First-principles data

| Crystal | Symmetry | Case | Method | Remark | Result | measured |
|---|---|---|---|---|---|---|
| SrCoZnP | P4/nmm | - | r2SCAN+rVV10 | - | shear modulus 18.4 GPa; Young's modulus 50.0 GPa; Poisson ratio 0.36; density 5.11 g/cm³; hydrostatic bulk modulus 58.6 GPa; universal anisotropy index 6.9 | - |
| VCrRhPt | I-4m2 | - | DFT (r2SCAN) | - | interband ε2 (3 eV) 27; interband ε2 (5 eV) 7.6 | - |
| orthorhombic C7H8IN | P2_12_12_1, orthorhombic | - | hybrid DFT (HSE06) | - | computed least direct gap 4.26 eV; computed band gap with spin-orbit coupling 4.15 eV; computed least direct gap with spin-orbit coupling 4.25 eV | - |
| Bi7O5F11 | C2 | - | rev-vdW-DF2 | - | lattice constant a 13.533 Å; lattice constant b 5.568 Å; lattice constant c 9.234 Å; cell angle β 95.84 degrees | a = 13.524, b = 5.529, c = 9.189 Å (293 K, powder X-ray diffraction, on the paper's own axes) |
| monoclinic PbTi3O7 | P2_1/m, monoclinic | (100) slab | DFT (r2SCAN) | - | surface ionization energy 5.74 eV | - |
| La6GaGe2 | Immm | - | DFT (r2SCAN) | - | magnetisation 0.024 T; spin polarisation at Fermi level 5 % | - |
| C15 ScIr2 | Fd-3m, cubic | - | DFT (r2SCAN) | - | bulk modulus 236 GPa | - |
| rhombohedral LaOF | R-3m, rhombohedral | La_{i}, in the growth that favours it most | r2SCAN with HSE06 band edges | further charges may be stable | formation energy with Fermi level in mid gap 0.67 eV | - |